Simulation summary

Q: What does SevenNet-l3i5+D3(BJ) (machine-learned potential) give for RbLiZn3O4 (space group Cm)?
A: The formation energy from the elements is -1.5 eV atom⁻¹.

Q: What does PBEsol give for Zr3Pb2SrF18 (space group Immm)?
A: The formation energy from the elements is -3.4 eV atom⁻¹.

Task: estimate the r2SCAN result for InAuSb (space group P3m1).
Answer: formation energy from the elements -0.1 eV atom⁻¹

Q: What does r²SCAN+U give for Sc2V2O7 (space group Fd-3m)?
A: The formation energy from the elements is -3.1 eV atom⁻¹.

Task: estimate the r2SCAN result for Ru7La3 (space group P321).
Answer: formation energy from the elements -0.1 eV atom⁻¹

Task: estimate the PET-OMAD-S (machine-learned potential) result for Ru5Mo3 (space group P-6m2).
Answer: formation energy from the elements 0.1 eV atom⁻¹

In the lab, MgTiO3 (R-3) shows a formation enthalpy of -1572 kJ/mol (powder, 298 K, quoted from thermochemical tables).
Task: estimate the r²SCAN+rVV10 result for MgTiO3 (space group P4mm).
Answer: formation energy from the elements -3.0 eV atom⁻¹

Q: What does r²SCAN+U give for PuScCa2O6 (space group P21/c)?
A: The formation energy from the elements is -3.4 eV atom⁻¹.